First-principles data

beta-ruthenium tetraphosphide
functional: HSE06+D3
calculated band gap: 1.95 eV
experiment: band gap = 0.64 eV (h, triclinic, powder, 400 to 550 K, thermal gap, twice the resistivity activation energy, resistivity vs temperature)

Ca2Rh3IrSi4 [P-4m2]
functional: HSE06
calculated band gap: 0.00 eV

MoF₅ (molybdenum pentafluoride) [No. 12]
functional: HSEsol
remark: it relaxed far from the starting structure
calculated band gap: 2.45 eV

WSe₂ (tungsten diselenide) [No. 187]
functional: r2SCAN+rVV10
calculated band gap: 1.16 eV
experiment: WSe2 (P63/mmc): band gap = 1.2 eV (indirect)

V4Cr [R-3m]
functional: HSEsol
calculated band gap: 0.00 eV

ThNaRbSe₃ [No. 11]
functional: r2SCAN+rVV10
calculated band gap: 2.30 eV

FeSb₂ (iron diantimonide) [No. 140]
functional: r²SCAN
calculated band gap: 0.00 eV
experiment: FeSb2 (marcasite, Pnnm): band gap = 0.03 eV (single crystal, electrical resistivity)

Sn3Ge3Si4 [Imm2]
functional: SCAN+rVV10
remark: doubtful: the gap is so narrow that the bands may be crossed or inverted
calculated band gap: 0.12 eV